- Ca5MgAg4 in P4/mmm: r2SCAN meta-GGA modulus of elasticity in shear 14.3 GPa, Young's modulus 37.9 GPa, Poisson ratio (ν) 0.32, calculated density 4.15 g/cm3, modulus of hydrostatic compression 35.7 GPa, elastic anisotropy (universal index) 0.13
- intermetallic VFe in No. 227: r2SCAN meta-GGA modulus of elasticity in shear 111 GPa, Young's modulus 272 GPa; vs experimental value: VFe (Pm-3m): shear modulus = 65.6 GPa (ultrasonic pulse-echo)
- Pd7Ge (palladium germanide) in No. 225: r2SCAN meta-GGA modulus of elasticity in shear 40.4 GPa, Young's modulus 113 GPa, Poisson ratio (ν) 0.40, calculated density 11.4 g/cm3, modulus of hydrostatic compression 183 GPa, elastic anisotropy (universal index) 1.6
- Fe7Ga5Al19 in R-3: r2SCAN meta-GGA modulus of elasticity in shear 67 GPa, Young's modulus 172 GPa
- TlAgO2 (thallium silver oxide) in No. 166: r2SCAN meta-GGA modulus of elasticity in shear 17.6 GPa, Young's modulus 49.9 GPa, Poisson ratio (ν) 0.42, calculated density 8.78 g/cm3, modulus of hydrostatic compression 99.3 GPa, elastic anisotropy (universal index) 8.9
- Sr3MnSi2O8 in No. 164: r2SCAN+U modulus of elasticity in shear 56.0 GPa, Young's modulus 143 GPa, Poisson ratio (ν) 0.28, calculated density 4.52 g/cm3, modulus of hydrostatic compression 106 GPa, elastic anisotropy (universal index) 0.38
- SrMg2Ni in Cmcm: r2SCAN meta-GGA modulus of elasticity in shear 18.4 GPa, Young's modulus 47.2 GPa, Poisson ratio (ν) 0.28, calculated density 3.34 g/cm3, modulus of hydrostatic compression 34.9 GPa, elastic anisotropy (universal index) 0.53
- LaSc3(BO3)4 in C2/c: r2SCAN meta-GGA modulus of elasticity in shear 51.6 GPa, Young's modulus 139 GPa, Poisson ratio (ν) 0.35, calculated density 3.80 g/cm3, modulus of hydrostatic compression 146 GPa, elastic anisotropy (universal index) 1.9; vs experimental value: density = 3.8 g/cm³ (monoclinic, single crystal, undoped)
- ordered Hf0.5Ti1.5CAs in No. 156: r2SCAN meta-GGA modulus of elasticity in shear 88.0 GPa, Young's modulus 227 GPa, Poisson ratio (ν) 0.29, calculated density 7.39 g/cm3, modulus of hydrostatic compression 176 GPa, elastic anisotropy (universal index) 1.3
- Hf3NiO in Cmcm: r2SCAN meta-GGA modulus of elasticity in shear 87 GPa, Young's modulus 225 GPa
- Ga7SbSi8O28 in No. 1: r2SCAN meta-GGA modulus of elasticity in shear 62 GPa, Young's modulus 158 GPa
- Gd6WO12 (gadolinium tungsten oxide) in No. 148: r2SCAN meta-GGA modulus of elasticity in shear 68 GPa, Young's modulus 178 GPa
- Ca2RhSi2 (calcium rhodium silicide) in No. 12: r2SCAN meta-GGA modulus of elasticity in shear 45.8 GPa, Young's modulus 112 GPa, Poisson ratio (ν) 0.23, calculated density 3.87 g/cm3, modulus of hydrostatic compression 64.5 GPa, elastic anisotropy (universal index) 0.87
- intermetallic MnFeAl2 in No. 65: r2SCAN meta-GGA modulus of elasticity in shear 80.2 GPa, Young's modulus 197 GPa, Poisson ratio (ν) 0.23, calculated density 5.11 g/cm3, modulus of hydrostatic compression 119 GPa, elastic anisotropy (universal index) 1.4
- RbWF6 in P-1: r2SCAN+U modulus of elasticity in shear 9.4 GPa, Young's modulus 23.9 GPa, Poisson ratio (ν) 0.27, calculated density 4.94 g/cm3, modulus of hydrostatic compression 17.5 GPa, elastic anisotropy (universal index) 1.4
- Cu2GeTe2S in Imm2: r2SCAN meta-GGA modulus of elasticity in shear 26 GPa, Young's modulus 69 GPa
- AuSn2Se4 (gold tin selenide) in No. 9: r2SCAN+rVV10 modulus of elasticity in shear 16.1 GPa, Young's modulus 43.4 GPa, Poisson ratio (ν) 0.35, calculated density 6.96 g/cm3, modulus of hydrostatic compression 45.1 GPa, elastic anisotropy (universal index) 1.0
- Sr3CaAu6Sn4 in R-3m: r2SCAN meta-GGA modulus of elasticity in shear 19.7 GPa, Young's modulus 53.1 GPa, Poisson ratio (ν) 0.35, calculated density 9.43 g/cm3, modulus of hydrostatic compression 56.3 GPa, elastic anisotropy (universal index) 0.55
- SrRh6Sn3Si (strontium rhodium tin silicide) in No. 187: r2SCAN meta-GGA modulus of elasticity in shear 70.4 GPa, Young's modulus 184 GPa, Poisson ratio (ν) 0.30, calculated density 9.42 g/cm3, modulus of hydrostatic compression 157 GPa, elastic anisotropy (universal index) 0.30
- CrMnB2 (chromium manganese boride) in No. 38: r2SCAN meta-GGA modulus of elasticity in shear 214 GPa, Young's modulus 504 GPa
- Ca3IrO6 (calcium iridium oxide) in No. 14: r2SCAN meta-GGA modulus of elasticity in shear 62 GPa, Young's modulus 160 GPa
- KAgO (potassium silver oxide) in No. 139: r2SCAN meta-GGA modulus of elasticity in shear 14.0 GPa, Young's modulus 36.9 GPa, Poisson ratio (ν) 0.32, calculated density 4.11 g/cm3, modulus of hydrostatic compression 33.3 GPa, elastic anisotropy (universal index) 0.98; vs experimental value: KAgO (tetragonal, I-4): density = 4.04 g/cm³ (X-ray density)
- Tl3NbSe4 (thallium niobium selenide) in No. 217: r2SCAN+rVV10 modulus of elasticity in shear 7.6 GPa, Young's modulus 20.7 GPa, Poisson ratio (ν) 0.37, calculated density 6.99 g/cm3, modulus of hydrostatic compression 26.0 GPa, elastic anisotropy (universal index) 3.9
- Sc4VCr7B8C4 in No. 38: r2SCAN meta-GGA modulus of elasticity in shear 186 GPa, Young's modulus 422 GPa